[r2SCAN] c-BAs: rate of change of the band gap with pressure = -7.1 meV/GPa, calculated dE_g/d ln V = 1.00 eV, calculated slope of the minimum direct gap vs. ln(V/V0) = -1.13 eV, bulk modulus = 141 GPa; vs experiment: bulk modulus 148 GPa (zinc blende)
[r2SCAN + spin-orbit coupling] MgBeSn2P4 [I-4, #82]: σ/τ (undoped, 900 K) = 0.0015 ×10¹⁸ per Ω m s
[HSE06] Sr2SiS4 [P21/m, #11]: electronic dielectric constant = 4.27, optical refractive index = 2.07, birefringence magnitude = 0.008, reflectivity below the band gap = 0.121, electronic polarizability αe = 21.5 Å³ per formula unit
[PBEsol] Li2CrOCl5 [Cm, #8]: formation energy per atom = -1.39 eV atom⁻¹
[r2SCAN] ScTi3Sb2 [I4mm]: elastic shear modulus = 48.3 GPa, E-modulus = 123 GPa, ν = 0.28, mass density = 5.96 g/cm^3, bulk modulus = 90.0 GPa, A^U = 0.96
[PBEsol] Y2ScTiO6 [R-3, #148]: highest spin magnetic moment among all atomic sites = 0.677 μ_B
[HSE06] GaAlO3 [Pna21, #33]: formation energy per atom = -2.53 eV atom⁻¹
[r2SCAN+rVV10] Nb2Po4OCl10 [P-1]: distance to the convex hull = 4 meV/atom, atomization energy per atom = 3.59 eV atom⁻¹, mass density = 4.85 g/cm^3, energy of formation including the spin-orbit interaction = -1.295 eV atom⁻¹
[r2SCAN] SrMg9Ga3(010) surface [C2/m, #12], terminated by half a plane of SrMgGa over 2 Mg: WF = 3.15 eV
[SG4] Hf3In [Pm-3n, #223], at 6 GPa: lowest zone-centre optic mode frequency (negative when imaginary) = 84.96 cm^-1
[r2SCAN] BaCuInP2 [C2/m, #12] (remark: elastically unstable): elastic modulus c11 = 79.1 GPa, elastic modulus c12 = 22.4 GPa, elastic modulus c13 = 35.2 GPa, elastic modulus c22 = 116 GPa, elastic modulus c23 = 35.9 GPa, elastic modulus c33 = 98.1 GPa
[r2SCAN] SrMg2P2O8 [P-3, #147]: lowest zone-centre optic mode frequency (negative when imaginary) = 83.84 cm^-1, directionally averaged lattice thermal conductivity κL at 300 K = 2.106 W/(m·K), lattice thermal conductivity κ⊥ (normal to c) at 300 K = 2.153 W/(m·K), phonon thermal conductivity along the c-axis at 300 K = 2.011 W/(m·K), κl,avg (300 K, no isotope scattering) = 2.109 W/(m·K)
[r2SCAN+DMFT at 600 K] NaCu2ScF8 [P4/mcc, #124]: relative DMFT spectral weight of the magnetic ions at the poorer gap edge (taken as 0 for no gap or a gap set by a wide band) = 68 %
[r2SCAN+rVV10] C12H20AuF6N4Sb [P-1, #2]: distance to the convex hull = 200 meV/atom, atomization energy per atom = 4.38 eV atom⁻¹, mass density = 2.59 g/cm^3, energy of formation including the spin-orbit interaction = -0.508 eV atom⁻¹
[PBEsol] NpAsTe [P4/nmm, #129], Sb_Te, 25% Sb: electronic density of states near the Fermi level (within about 0.4 eV) = 2.253 states/eV per atom, DOS spin polarization near EF = 86.24 %, total magnetic moment per cell = 13.68 μ_B, highest spin magnetic moment among all atomic sites = 3.357 μ_B
[r2SCAN+U] Ba2ZrVO6 [I4/mmm, #139]: electron density-of-states effective mass = 2.1 m₀, NC (300 K) = 7.4e+19 cm⁻³, energy separation to the next conduction band of the same spin = 0.12 eV, effective mass of a hole (m*h) = 5.3 m₀, hole DOS mass mdh = 5.7 m₀, valence band effective density of states Nv at 300 K = 3.4e+20 cm⁻³
[r2SCAN] Y4Pt2Ag [R-3m]: occupation n_4d per Y atom = 2.0, occupied Y 4d band centre relative to EF = -2.23 eV, occupation n_5d per Pt atom = 9.0, occupied Pt 5d band centre relative to EF = -3.64 eV, occupation n_4d per Ag atom = 9.7, occupied Ag 4d band centre relative to EF = -5.50 eV
[r2SCAN + spin-orbit coupling] Hf6FeAl2 [P-62m, #189]: Fe orbital magnetic moment (spin quantization axis along c) = 0.030 μ_B, Fe orbital moment for magnetization along [210] = 0.024 μ_B
[r2SCAN] Zr3NiCu2Al3 [P-62m, #189]: bulk modulus K = 137 GPa
[r2SCAN+rVV10] Fm-3m calcium sulfide (100) deposited on Fm-3m magnesium selenide (100): interface separation energy = 1.08 J/m2, shortest interatomic distance across the interface = 2.71 angstrom, interface dipole potential = -1.12 eV
[r2SCAN] stannite-type Cu2ZnGeS4(001) surface (remark: may be polar): surface energy γ = 1.30 J/m2
[r2SCAN] Ca4RhO6 [R-3c, #167]: logarithmic volume derivative of the magnetic moment = 0.11, bulk modulus = 119 GPa
[r2SCAN] Sc8CSe4S3 [R-3m, #166]: principal EFG component Vzz at the C site = -0.01 ×10²¹ V/m², principal EFG component Vzz at the S site = -1.21 ×10²¹ V/m², (Vxx − Vyy)/Vzz at the S site = 0.72, magnitude of the S quadrupole coupling constant = 2.03 MHz, highest ν_NQR(S) = 1.10 MHz
[HSE06 + spin-orbit coupling] Ba3WO6 [Fm-3m, #225], conduction electrons: thermoelectric power at 600 K and a carrier density of 1e+18 cm⁻³ = -651 μV/K, thermoelectric power at 600 K and a carrier density of 1e+19 cm⁻³ = -453 μV/K, thermoelectric power at 600 K and a carrier density of 1e+20 cm⁻³ = -259 μV/K, thermoelectric power at 600 K and a carrier density of 1e+21 cm⁻³ = -98 μV/K